Calculated properties

With r2SCAN+rVV10, we obtain for GaSiTe$_3$ (space group P$\bar{3}$1m) (at a temperature of 300 K) an a-axis lattice thermal conductivity of 1.5 W m⁻¹ K⁻¹, a lattice contribution to the b-axis thermal conductivity of 1.5 W m⁻¹ K⁻¹ and a lattice part of the thermal conductivity along c of 0.73 W m⁻¹ K⁻¹.
Calculations on C$_{13}$H$_{18}$N$_2$O$_2$S (space group P$\bar{1}$) with r2SCAN+rVV10 yield a heat of formation of -0.15 eV per atom.
Calculations on Ag$_5$In$_2$F$_{12}$ (space group C2/m) with DFT-r2SCAN yield an effective mass of electrons of 18.00 mₑ.
Calculations on substitutional Zr on the Y site in cubic Y$_2$O$_3$ with PBE0 yield a (1+/0) CTL above the VBM of 5.52 eV and a (0/1-) CTL above the VBM of 5.71 eV.
Calculations on free carriers (electrons) in ordered MgTe$_{0.5}$S$_{0.5}$ (space group R3m) with r2SCAN + spin-orbit coupling yield a maximum power factor divided by relaxation time at 300 K of 2.1 ×10¹⁰ W/(m K² s), a maximum power factor divided by relaxation time at 600 K of 8.7 ×10¹⁰ W/(m K² s) and a maximum power factor divided by relaxation time at 900 K of 22 ×10¹⁰ W/(m K² s).
With DFT-r2SCAN, we obtain for NbFeRhPt (space group Pmmm) a calculated E$_g$ (with SOC) of 0.00 eV.
With DFT (LDA), we obtain for Pb3MgSe2Te2 (space group R3m) (+2% biaxial strain in the (10-10) plane) a ΔE vs. the undeformed cell of 5.591 meV atom⁻¹ and an average in-plane stress (σ$_{xx}$ + σ$_{yy}$)/2 (tensile > 0) of 1.581 GPa.
Calculations on substitutional Ru on the Ir site in Mg$_2$IrInO$_6$ (space group R3) (on 1 of 4 sublattice sites) with DFT-r2SCAN (remark: not the ground state; doubtful: the cells may differ in a second way, such as a distortion that only some of them made, so their differences needn't come from the stated change) yield a substitution energy E$_{sub}$ of -1.37 eV.
Calculations on NaLi4AuO4 (space group C2/m) with DFT-r2SCAN yield a hull distance of 3 meV atom⁻¹, an energy of cohesion of 3.80 eV per atom, a density of 4.78 g cm⁻³ and a formation energy with SOC of -1.596 eV per atom.
With r2SCAN+rVV10 and r2SCAN, we obtain for CsErSiS$_4$ (space group P2$_1$2$_1$2$_1$) a frequency of the most intense Raman mode of 409 cm⁻¹, a strongest Raman peak area as % of total spectral area of 40, a scattering efficiency of the strongest Raman-active phonon of 340 ×10⁻⁹ per cm per sr, a Raman scattering efficiency dS/dΩ summed over all modes of 860 ×10⁻⁹ per cm per sr and a mean optical dielectric constant of 4.33.
With r2SCAN shifted to the HSE06 gap, we obtain for Sr4ZnRe2O12 (space group R-3m) a refractive index in the long-wavelength limit of 2.26, an electronic dielectric constant of 5.12, an index of refraction n for 589 nm light of 2.38, a long-wavelength birefringence of 0.039, a Δn(589 nm) of 0.047 and an Abbe value of 13.
With PET-MAD-S 1.6+D3(BJ) (machine-learned potential), we obtain for NaIrS$_2$ (space group R$\bar{3}$m) an atomic volume of 17.3 A^3/atom.
Calculations on tetragonal ZrO$_2$ with DFT (LDA) yield an atomic volume of 10.7 A^3/atom. When it is measured, the volume is 11.13 Å³/atom (diffraction).
Calculations on hole-type charge carriers in BaBiAlS$_4$ (space group P2$_1$/m) with r2SCAN + spin-orbit coupling yield an absolute Seebeck coefficient S(T = 900 K) at doping level N = 1e+18 cm⁻³ of 747 μV/K, an absolute Seebeck coefficient S(T = 900 K) at doping level N = 1e+19 cm⁻³ of 549 μV/K, an absolute Seebeck coefficient S(T = 900 K) at doping level N = 1e+20 cm⁻³ of 351 μV/K and an absolute Seebeck coefficient S(T = 900 K) at doping level N = 1e+21 cm⁻³ of 164 μV/K.
With DFT-r2SCAN, we obtain for AgIn$_6$Sn (space group P$\bar{1}$) a heat of formation of 0.04 eV per atom.
With TM, we obtain for LaFe4Al8 (space group I4/mmm) (-1.5% biaxial strain in the (001) plane) a calculated energy gap of 0.00 eV.
Calculations on the (100) surface of orthorhombic CuS (space group Cmcm) with RPBE (remark: on (100), next to Cu and S) yield a RPBE dissociative adsorption energy of O$_2$ (adjacent fragments) of -0.57 eV.
Calculations on Ge$_6$STe$_5$ (space group P$\bar{3}$m1) with MACE-MPA-0 (machine-learned potential) yield a K$_0$ of 51 GPa.
With DFT-r2SCAN, we obtain for Fe3PdPt2 (space group Imma) (remark: metallic, and in good metals electrons carry most of the heat) a bulk-to-shear modulus ratio of 2.49, a v$_l$ of 4.86 km s⁻¹, a shear wave velocity of 2.48 km s⁻¹, an average sound velocity of 2.78 km s⁻¹, a Debye temperature θ$_D$ of 345 K and a minimum lattice thermal conductivity of 0.95 W m⁻¹ K⁻¹.
With DFT-r2SCAN, we obtain for Fr$_2$KEuF$_6$ (space group Fm$\bar{3}$m) a density of states effective mass for electrons of 18 mₑ, an effective DOS N$_c$ (T = 300 K) of 2e+21 cm^-3, an energy separation to the next conduction band of the same spin of 3.98 eV, a separation between the spin-up and spin-down conduction band minima of 3.73 eV, a hole density-of-states effective mass of 34 mₑ and a N$_v$ at 300 K of 4.9e+21 cm^-3.
With DFT-HSE06, we obtain for La(CN$_2$)F(110) surface (space group Cmcm) (outermost layer F, subsurface La, from the bulk band edges) a surface IP of 6.13 eV.
Calculations on C$_{15}$H$_{18}$O$_4$S (space group P$\bar{1}$) with r2SCAN+rVV10 yield a nearest-neighbour C–H distance of 1.08 Å, a nearest-neighbour C–C distance of 1.33 Å, a nearest-neighbour C–O distance of 1.39 Å and a nearest-neighbour O–S distance of 1.45 Å.
With Boltzmann equation in PET-MAD, on a structure that the potential relaxed and DFT didn't, with Al's mass set to 69.7, we obtain for Ga3AlN4 (space group Pmn21) (temperature: 300, mass of: Al, mass: 69.7) a wave-like tunneling fraction of κ$_L$ at 300 K from the Boltzmann transport equation with a machine learning potential and one element's atomic mass altered of 0.15 %, a Γ$_{4ph}$/Γ$_{total}$ of heat-carrying modes (300 K, MLIP-based BTE, modified mass for one element) of 5.6 %, a phonon mean free path at 50% cumulative lattice thermal conductivity at 300 K (BTE, machine-learning potential, one element's mass changed) of 343.7 nm, an a-axis lattice thermal conductivity at 300 K (BTE, machine-learned potential, atomic mass of one element modified) of 182.28 W m⁻¹ K⁻¹, a κ$_{ph}$,b (300 K, BTE with an ML potential, modified mass for one atomic species) of 188.57 W m⁻¹ K⁻¹ and a κ$_{lat}$,c (300 K, BTE, ML potential, mass substitution on one element) of 191.67 W m⁻¹ K⁻¹.
With DFT-HSE06, we obtain for Ni2PdCuSn4 (space group P-3m1) a density of states N(E) averaged over approximately E$_F$ ± 0.2 eV of 0.311 states/eV per atom.